DFT results

orthorhombic MgZr$_{3}$Zn$_{2}$NiAl$_{2}$ [Amm2, orthorhombic] / PET-OMat-S (machine-learned potential) / B$_{0}$: 101 GPa
tetragonal La$_{2}$HfPt$_{3}$Ge$_{4}$ [P$\bar{4}$m2, tetragonal] / r2SCAN meta-GGA / B$_{0}$: 123 GPa
rhombohedral Sr$_{3}$LaAl$_{8}$ [R3m, rhombohedral] / r2SCAN meta-GGA / B$_{0}$: 56 GPa
orthorhombic Y$_{2}$Cr$_{3}$O$_{12}$ [Fddd, orthorhombic] / r2SCAN meta-GGA / B$_{0}$: 75 GPa
cubic TiNb [Pm$\bar{3}$m, cubic] / DFT (PBEsol) / B$_{0}$: 146 GPa
monoclinic ScSeS [C2/m, monoclinic] / r2SCAN meta-GGA / B$_{0}$: 46 GPa
monoclinic CaLaCoNiAl$_{4}$ [P2$_{1}$/m, monoclinic] / DFT (PBEsol) / B$_{0}$: 71 GPa
tetragonal Y$_{3}$Ga$_{2}$ [I4/mcm, tetragonal] / r2SCAN meta-GGA / B$_{0}$: 64 GPa
monoclinic Ca$_{2}$MgN$_{2}$ [P2$_{1}$/c, monoclinic] / r2SCAN meta-GGA / B$_{0}$: 63 GPa
tetragonal Y$_{4}$ZrAl$_{5}$ [P4/mmm, tetragonal] / r2SCAN meta-GGA / B$_{0}$: 71 GPa
hexagonal TiTaN$_{2}$ [P6$_{3}$/mmc, hexagonal] / DFT (PBEsol) / B$_{0}$: 329 GPa
tetragonal ordered In$_{0.5}$Al$_{0.5}$Se [P4/mmm, tetragonal] / DFT (PBEsol) / B$_{0}$: 63 GPa
monoclinic TaSe$_{3}$ [P2$_{1}$/m, monoclinic] / r2SCAN+rVV10 / B$_{0}$: 49 GPa
rhombohedral Sc$_{2}$InAlN$_{4}$ [R3m, rhombohedral] / DFT (PBEsol) / B$_{0}$: 213 GPa
AgCuZr2N2S2 [Pm] / r2SCAN meta-GGA / B$_{0}$: 109 GPa
tetragonal Zr$_{4}$TaWTc$_{4}$C$_{5}$ [P4mm, tetragonal] / r2SCAN meta-GGA / B$_{0}$: 266 GPa
rhombohedral HgCd$_{3}$S$_{3}$Te [R3m, rhombohedral] / r2SCAN meta-GGA / B$_{0}$: 54 GPa
In2Ta3S6 [R32] / r2SCAN meta-GGA / B$_{0}$: 33 GPa
MgNiP [P4/nmm] / HSE06 hybrid DFT / B$_{0}$: 116 GPa
Zr6Sn2C [Fm-3m] / r2SCAN meta-GGA / B$_{0}$: 123 GPa
BiBr2I [C2/m] / HSE06+D3 / B$_{0}$: 9 GPa
Ge4SeTe3 [Cm] / SG4 / B$_{0}$: 49 GPa
monoclinic CrP$_{4}$ [C2/c, monoclinic] / r2SCAN meta-GGA / B$_{0}$: 96 GPa; vs lab value: bulk modulus 132.3 GPa (powder, X-ray diffraction in a diamond anvil cell)
trigonal PbCdSnS$_{3}$ [P3m1, trigonal] / DFT (PBEsol) / B$_{0}$: 68 GPa
cubic Sc$_{4}$Pd$_{7}$Ge$_{6}$ [Im$\bar{3}$m, cubic] / r2SCAN meta-GGA / B$_{0}$: 134 GPa
Ca4SiP4 [P-43n] / r2SCAN+rVV10 / B$_{0}$: 63 GPa
rhombohedral Sn$_{5}$SSe$_{2}$Te$_{2}$ [R3m, rhombohedral] / PET-OMAD-S (machine-learned potential) / B$_{0}$: 48 GPa
rhombohedral ordered ZnTe$_{0.5}$Se$_{0.5}$ [R3m, rhombohedral] / r2SCAN+rVV10 / B$_{0}$: 59 GPa
tetragonal Ba$_{4}$Hf$_{3}$O$_{10}$ [I4/mmm, tetragonal] / r2SCAN+rVV10 / B$_{0}$: 148 GPa
tetragonal La$_{3}$AlO$_{5}$ [P4/mmm, tetragonal] / r2SCAN meta-GGA / B$_{0}$: 160 GPa
tetragonal FePdGa$_{2}$ [P4/mmm, tetragonal] / r2SCAN meta-GGA / B$_{0}$: 139 GPa
orthorhombic CaYAgTe$_{3}$ [Pnma, orthorhombic] / r2SCAN+rVV10 / B$_{0}$: 41 GPa